Simulation summary

r2SCAN+U predicts that Sr$_3$CrSb$_2$O$_9$ (space group #164) has a K$_0$ of 160 GPa.
r2SCAN meta-GGA gives Ti$_2$ZnN MAX phase a K$_0$ of 153 GPa.
r2SCAN meta-GGA gives YMg$_9$Ag$_3$ (space group #12) a K$_0$ of 53 GPa.
r2SCAN meta-GGA gives CaNbN2 (space group R-3m, No. 166) a K$_0$ of 206 GPa.
DFT (PBEsol) gives Co$_3$Pt$_2$Ni$_4$ (space group #12) a K$_0$ of 242 GPa.
r2SCAN+rVV10 predicts that Cs$_2$Th$_2$Se$_5$ (space group #64) has a K$_0$ of 40 GPa.
r2SCAN meta-GGA gives La$_2$Pd$_4$InSi$_3$ (space group #115) a K$_0$ of 120 GPa.
r2SCAN meta-GGA predicts that SrMg$_2$Au$_2$ (space group #139) has a K$_0$ of 57 GPa.
r2SCAN+rVV10 gives Cs$_2$NaInSb$_2$ (space group #72) a K$_0$ of 19 GPa.
DFT (PBEsol) predicts that Na2PbGeTe4 (space group I-42m) has a K$_0$ of 24 GPa.
OFR2 predicts that zinc-blende ZnS has a K$_0$ of 78 GPa. Measurements on it find a bulk modulus of 76.5 GPa (sphalerite).
r2SCAN+rVV10 gives ThBi2 (space group P4/nmm) a K$_0$ of 72 GPa.
RPA predicts that diamond-cubic Ge (on the r2SCAN structure) has a K$_0$ of 80 GPa. In experiments on Ge (Fd-3m), the bulk modulus is 75.8 GPa (diamond cubic).
r2SCAN+rVV10 gives AuSO$_4$ (space group #2) a K$_0$ of 26 GPa.
DFT (PBEsol) gives MgScCu$_2$Ga$_2$ (space group #164) a K$_0$ of 85 GPa.
r2SCAN+rVV10 gives Co$_2$PdTe$_6$ (space group #162) a K$_0$ of 58 GPa.